Calculations on CaWF5 in P21/c with r2SCAN+U yield a site-projected magnetic moment of W of 1.44 μB.
With r2SCAN with HSE06 band edges, we obtain for Tb on Sr's site in Sr3SbBO3 in P63/mmc (site 2b at 0 0 0.25) (remark: further charges may be stable) a luminescence band width at 300 K for capture of a hole by the defect with charge 0 of 0.38 eV.
Calculations on MgZrTi in Cmcm with r2SCAN yield a B$_0$ of 69 GPa.
With r2SCAN, we obtain for TaSi$_2$ deposited on Si (110), with Mo segregated at the interface an interface energy E$_{int}$ of 1.23 J m⁻².
With HSE06+SOC, we obtain for electrons in the conduction band of InAsSe in Pnma a Seebeck coefficient S at T = 300 K and doping concentration 1e+18 cm⁻³ of -369 uV/K and a Seebeck coefficient S at T = 300 K and doping concentration 1e+19 cm⁻³ of -180 uV/K.
Calculations on WCr$_2$Si$_6$ in C222 with r2SCAN shifted to the HSE06 gap yield a long-wavelength index of refraction of 4.68, an electronic dielectric constant of 21.9, a refractive index at a wavelength of 589 nm of 6.28, a birefringence in the long-wavelength limit of 0.255, a Δn(589 nm) of 1.801 and a threshold energy for direct absorption of 1 per micrometer of 1.55 eV.
With r2SCAN, we obtain for Ca$_2$MgPt$_2$Ga$_3$ in Cm a ΔE$_f$ of -0.82 eV per atom.
With r2SCAN, we obtain for PtAuZn$_2$ in Cmmm an electronic DOS at the Fermi energy of 0.26 per eV per atom.
With r2SCAN+rVV10 with HSE06 band edges, we obtain for a substitutional N impurity at the Te site in AgCuZnSnTe$_4$ in I-4 (in the growth that favours it most) a defect formation energy with E$_F$ halfway between the VBM and CBM of 3.30 eV.
With r2SCAN+rVV10 shifted to the HSE06 gap, we obtain for Na2Si2Se5 in Cmcm a refractive index at 589 nm for light polarized along a of 2.39, a refractive index at 589 nm for light polarized along b of 2.34 and a refractive index n$_c$ at 589 nm of 2.34.
Calculations on W (110) bonded to NbN (110) (rock salt structure) with r2SCAN+rVV10 yield a W$_{sep}$ of 4.46 J m⁻², a work of adhesion W$_{ad}$ (at most 2γ_metal) of 4.46 J m⁻², a Young–Dupré contact angle of 81.9 degrees and an interlayer distance at the interface of 1.87 angstrom.
With r2SCAN+U, we obtain for RhSbO$_4$ in I4$_1$md an average volume per atom of 11.2 Å^3/atom.
Calculations on a native O interstitial in SrTiO$_3$ in R-3c with r2SCAN with HSE06 band edges (remark: further charges may be stable; By its imaginary polar vibration the perfect crystal would distort at 0 K, and these numbers are for the undistorted form) yield a 0–0 transition energy for hole capture starting from charge state -2 of 1.81 eV, a reorganisation energy λ for hole capture by a centre of charge -2 of 1.24 eV, a mean phonon energy ħω for hole capture at q = -2 of 42 meV, a lower bound to the Huang-Rhys S factor for hole capture at a centre in charge state -2 of 29.3 and a classical energy barrier for hole capture by multiphonon emission at charge -2 of 0.06 eV.
With r2SCAN+rVV10, we obtain for Fm-3m Li2S(111) on R-3c AlF3(01-12) a W$_{sep}$ of 0.30 J m⁻², a shortest film–substrate distance of 1.85 angstrom and an interface dipole barrier of 0.05 eV.
With r2SCAN, we obtain for titanite-type CaGe$_2$O$_5$ in C2/c a minimum Ge–O interatomic distance of 1.75 angstrom and a minimum Ca–O interatomic distance of 2.29 angstrom.
Calculations on Sc$_2$Se$_2$S in C2/m with r2SCAN yield a hole Fröhlich coupling constant of 1.08, an E$_{bind}$ of the hole polaron of 41 meV, a h⁺ polaron eff. mass of 0.59 m0 and an average LO phonon energy of 37 meV.
With r2SCAN, we obtain for ScZr2Rh in P4mm an electric field gradient V$_{zz}$ at Sc of 0.48 ×10²¹ V/m², a η of the EFG at Sc of 0.00, a Sc quadrupolar coupling magnitude of 2.55 MHz, a frequency of the uppermost Sc NQR line of 0.546 MHz, an electric field gradient V$_{zz}$ at Rh of -1.61 ×10²¹ V/m² and a η of the EFG at Rh of 0.00.
With r2SCAN, we obtain for CaCu$_5$In$_2$ in Immm a 450 nm reflectance of 59 %, a 550 nm reflectance of 75 %, a 633 nm reflectance of 78 % and a 650 nm reflectance of 79 %.
Calculations on the ZrO$_2$–largely disordered Pb interface, with 2 O/nm² at the interface with r2SCAN (remark: a learned potential made the glass; this method failed its lab check) yield an EWF of 4.412 eV.
With r2SCAN, we obtain for Ti$_3$VPd in Ima2 a Pd quadrupolar coupling magnitude of 83.2 MHz and a frequency of the uppermost Pd NQR line of 23.2 MHz.
With PBEsol, we obtain for C15 PuPt$_2$ (remark: doubtful: the average over energy may be far from the value at the Fermi level itself, and can even change the other way) a N(E) within ~0.2 eV of E$_F$ of 2.665 states/eV per atom.
Calculations on Y on Ba's site in Ba(PF6)F in P-1 with HSE06 yield a transition level ε(+1/-1) measured from the VBM of 5.64 eV and a transition level ε(+1/-1) measured down from the CBM of 3.05 eV.
Calculations on ScFe$_3$B$_2$ in P6/mmm with r2SCAN yield an electric field gradient V$_{zz}$ at B of -0.97 ×10²¹ V/m², a η of the EFG at B of 0.00, a B quadrupolar coupling magnitude of 0.954 MHz and a frequency of the uppermost B NQR line of 0.477 MHz.
Calculations on Tm on Al's site in AlN in Fm-3m with HSE06 (remark: 4f levels left out) yield a transition level ε(0/-1) measured from the VBM of 5.66 eV and a transition level ε(0/-1) measured down from the CBM of 0.39 eV.
Calculations on InCuSe$_2$ in R-3m with rev-vdW-DF2 yield an average volume per atom of 27.4 Å^3/atom. When InCuSe2 (I-42d) is measured, the volume is 24.24 Å³/atom (diffraction).
With r2SCAN+rVV10, we obtain for Th$_3$C$_2$O in Immm a ΔE$_f$ of -1.37 eV per atom.
With r2SCAN, we obtain for Li$_5$PS in P4/mmm (+0.8% uniaxial strain along [001]) a theoretical band gap of 1.81 eV.
With r2SCAN, we obtain for Y$_3$Ni$_2$IrIn$_3$ in P-62m an Y-4d N(E$_F$) per eV per Y atom of 1.03, a Ni-3d N(E$_F$) per eV per Ni atom of 0.47, an Ir-5d N(E$_F$) per eV per Ir atom of 0.51, an In-5s N(E$_F$) per eV per In atom of 0.032 and an In-5p N(E$_F$) per eV per In atom of 0.69.
Calculations on O vacancy in HgCdO2 in C2/m with DD-RSH-CAM (remark: further charges may be stable; The perfect crystal gains by a distortion that a defect or a carrier set off in another calculation, so it is probably unstable at 0 K, and these numbers are for the undistorted form) yield a 0–0 transition energy for hole capture starting from charge state 0 of 1.60 eV, a reorganisation energy λ for hole capture by a centre of charge 0 of 0.42 eV, a mean phonon energy ħω for hole capture at q = 0 of 31 meV, a lower bound to the Huang-Rhys S factor for hole capture at a centre in charge state 0 of 13.4, a classical energy barrier for hole capture by multiphonon emission at charge 0 of 0.84 eV and a PL peak position for radiative hole capture by the 0 charge state of 1.18 eV.
With PET-MAD-S 1.6+D3(BJ) (machine-learned potential), we obtain for C22H10Cl4N2 in P-1 an average volume per atom of 12.6 Å^3/atom. In experiments on C22H10Cl4N2 (P-1), the volume is 12.57 Å³/atom (174 K, diffraction).
Calculations on Cd$_{15}$Zn$_{16}$AlPTe$_{31}$ in P1 with HSEsol yield a theoretical band gap of 1.79 eV.
Calculations on MgNb$_2$O$_6$ in P-31m with HSE06 yield a ΔE$_f$ of -2.73 eV per atom. In experiments on MgNb2O6 (Pbcn), the formation enthalpy is -2576 kJ/mol, or -2.966 eV/atom (powder, DSC heat of reaction of MgO with Nb2O5).